Computed values

PBEsol+DMFT gives Zr$_2$PtPdAl$_2$ (P-6m2) a Sommerfeld coefficient γ of 7.632 mJ/(mol K²). PBEsol+DMFT predicts that Sc$_2$RuCo (Fm-3m) has a Sommerfeld coefficient γ of 6.148 mJ/(mol K²). PBEsol+DMFT gives trigonal WHfMoO6 (P312) a Sommerfeld coefficient γ of 33.264 mJ/(mol K²). PBEsol+DMFT predicts that chromium aluminium carbide (Cr2AlC) (R-3m) has a Sommerfeld coefficient γ of 23.008 mJ/(mol K²). Experimentally, Cr2AlC (P63/mmc) has a Sommerfeld coefficient of 17.16 mJ/(mol K²) (on a polycrystal). PBEsol+DMFT gives Co3Ni5 (P2/m) a Sommerfeld coefficient γ of 163.68 mJ/(mol K²). PBEsol+DMFT gives Pd$_8$CuSi$_2$(001) surface (Immm) (11.4 Å film) a Sommerfeld coefficient γ of 7.38 mJ/(mol K²). PBEsol+DMFT gives HfFeGe (P4/nmm) a Sommerfeld coefficient γ of 4.083 mJ/(mol K²). PBEsol+DMFT gives FeCo$_2$Al$_3$ (I4/mmm) a Sommerfeld coefficient γ of 8.028 mJ/(mol K²). PBEsol+DMFT predicts that NiAgPt (Imma) (at 4.5 GPa) has a Sommerfeld coefficient γ of 40.86 mJ/(mol K²). PBEsol+DMFT gives NiAl$_4$ (I4/mmm) a Sommerfeld coefficient γ of 4.040 mJ/(mol K²). PBEsol+DMFT gives TaMo$_2$ (Cmcm) a Sommerfeld coefficient γ of 4.080 mJ/(mol K²). PBEsol+DMFT gives LaCoSi$_2$ (Cmcm) a Sommerfeld coefficient γ of 5.904 mJ/(mol K²). PBEsol+DMFT gives AuCo$_2$InSn$_4$ (P-3m1) a Sommerfeld coefficient γ of 13.960 mJ/(mol K²). PBEsol+DMFT predicts that Ti$_3$VC$_2$P$_2$ (P3m1) has a Sommerfeld coefficient γ of 10.440 mJ/(mol K²). PBEsol+DMFT predicts that Cr2N (P42/mnm) has a Sommerfeld coefficient γ of 14.820 mJ/(mol K²). PBEsol+DMFT predicts that Y$_2$NiAl$_4$Ge$_2$ (I4/mmm) has a Sommerfeld coefficient γ of 8.334 mJ/(mol K²).